Reported measurements

formula	conventional cell volume (experimental)
Sr2MgSi2O7 (P-421m, 24 atoms per cell, powder X-ray diffraction)	331.3 Å³, or 13.81 Å³ per atom
Ga3Ti (D022, I4/mmm, Z = 2)	125.4 Å³, or 15.67 Å³ per atom
NiSe (P63/mmc, 4 atoms per cell, single crystal, single-crystal X-ray diffraction)	62.2 Å³, or 15.55 Å³ per atom
As (R-3m, hexagonal axes, 6 atoms per cell, 78 K, diffraction)	128 Å³, or 21.33 Å³ per atom
B5H16C4NO11 (P1, Z = 2, 120 K, diffraction)	703 Å³, or 9.50 Å³ per atom
Ca2AsI (R-3m, hexagonal axes, Z = 3, diffraction)	373.2 Å³, or 31.10 Å³ per atom
Ni3Sn (Fe3Al type (D0_3), Fm-3m, 16 atoms per cell)	213.8 Å³, or 13.37 Å³ per atom
Pr2Zn6Ge3 (P-62m, 11 atoms per cell, diffraction)	207.9 Å³, or 18.90 Å³ per atom
Na5CoO4 (Pbca, 80 atoms per cell, diffraction)	1120 Å³, or 14.00 Å³ per atom
UTl3Cu4Se6 (P21/c, Z = 4, 100 K, diffraction)	1297 Å³, or 23.15 Å³ per atom
ThS2 (Pnma, Z = 4, diffraction)	267.5 Å³, or 22.29 Å³ per atom
H6C3S2IN3 (C2/c, 120 atoms per cell, 150 K, diffraction)	1612 Å³, or 13.44 Å³ per atom
USnPt (MgAgAs type, F-43m, 12 atoms per cell, X-ray diffraction)	289.7 Å³, or 24.14 Å³ per atom
Al8Cu4Er (Mn12Th type, I4/mmm, Z = 2)	389.4 Å³, or 14.98 Å³ per atom
As2SO6 (P21212, Z = 2, diffraction)	257.6 Å³, or 14.31 Å³ per atom
Rb2O (cF12, Fm-3m, 12 atoms per cell)	307.5 Å³, or 25.63 Å³ per atom